What is the electron affinity of Pd? It is 0.56 eV. Tables give the electron affinity of Na as 0.55 eV. In the gas phase, C has an electron affinity of 1.26 eV as a free atom. The electron affinity of Nd is 0.097 eV.